{"formula": "CaAg2SnS4", "sg": "I-42m", "xc": "PET-OMAD-S (machine-learned potential)", "remark": "without LO-TO splitting", "maximum zone-center phonon frequency (no LO-TO splitting) [1/cm]": 340}
{"formula": "BaTh3As4", "sg": "R-3m", "xc": "r2SCAN+rVV10", "calculated density [g/cm^3]": 8.08, "energy relative to the most stable decomposition products [meV atom⁻¹]": 6, "cohesive energy [eV per atom]": 5.76, "density of states at the Fermi level [per eV per atom]": 0.38}
{"formula": "rutile SnO2", "case": "complex of antimony replacing tin and hydrogen at an interstitial site", "xc": "HSE06", "total magnetization for charge state q = +2 [μB]": 0}
{"formula": "Pd5Sn2", "sg": "Cccm", "xc": "r2SCAN", "D(EF) with spin-orbit interaction [per eV per atom]": 0.37}
{"formula": "K2HgBr2Cl2", "sg": "Pbam", "xc": "r2SCAN+rVV10", "average volume per atom [Å3/atom]": 30}
{"formula": "MgRh4Sn3", "sg": "I4/mmm", "xc": "r2SCAN", "average Mg Bader charge [e]": 1.62, "average Rh Bader charge [e]": -0.86, "average Sn Bader charge [e]": 0.61}
{"formula": "YMg3Pt2", "sg": "Pmc21", "xc": "r2SCAN", "D(EF) with spin-orbit interaction [per eV per atom]": 0.42, "cohesion energy calculated with SO coupling [eV per atom]": 4.10}
{"formula": "Na2CoGeO4", "sg": "Pc", "xc": "r2SCAN+U", "average volume per atom [Å3/atom]": 13, "lab value": "volume 13.38 Å³/atom (diffraction)"}
{"formula": "Rb3Dy3HfS8", "sg": "R-3m", "xc": "r2SCAN+rVV10 shifted to the HSE06 gap", "long-wavelength index of refraction": 2.19, "electronic contribution to the dielectric constant": 4.79, "n at 589 nm": 2.31, "long-wavelength birefringence": 0.134, "birefringence Δn at 589 nm": 0.175, "Abbe number": 13}
{"formula": "Bi2Te3", "sg": "C2/m", "xc": "r2SCAN+rVV10", "energy spacing of the two uppermost valence bands [eV]": 0.30}
{"formula": "BaAl2Ge2", "sg": "I4/mmm", "xc": "r2SCAN", "main component Vzz of the EFG tensor at Ba [×10²¹ V/m²]": -0.89, "EFG asymmetry parameter η at the Ba site": 0.00, "abs(CQ) for Ba [MHz]": 5.09, "highest zero-field quadrupole resonance frequency of the Ba nuclei [MHz]": 2.54, "main component Vzz of the EFG tensor at Al [×10²¹ V/m²]": -1.28, "EFG asymmetry parameter η at the Al site": 0.00}
{"formula": "K7TaAs4", "sg": "Pmn21", "xc": "r2SCAN and r2SCAN+rVV10", "static dielectric constant κ": 10}
{"formula": "C14H11Br2N3O2", "sg": "P-1", "xc": "r2SCAN+rVV10", "nitrogen 2p occupation number per atom": 3.3, "occupied N 2p band center relative to the valence band maximum [eV]": -4.02, "bromine 4p occupation number per atom": 5.0, "occupied Br 4p band center relative to the valence band maximum [eV]": -2.55}
{"formula": "AlN", "case": "tungsten replacing aluminum", "xc": "DD-RSH-CAM", "(0/1−) CTL above the VBM [eV]": 5.34, "(0/1−) CTL below the CBM [eV]": 1.13}
{"formula": "Ba2Au3Ga", "sg": "Fmmm", "xc": "r2SCAN", "D(EF) with spin-orbit interaction [per eV per atom]": 0.63}
{"formula": "Mg4IrPt3", "sg": "P4/mmm", "xc": "r2SCAN", "nearest-neighbour Mg–Ir distance [angstrom]": 2.67, "nearest-neighbour Mg–Pt distance [angstrom]": 2.70}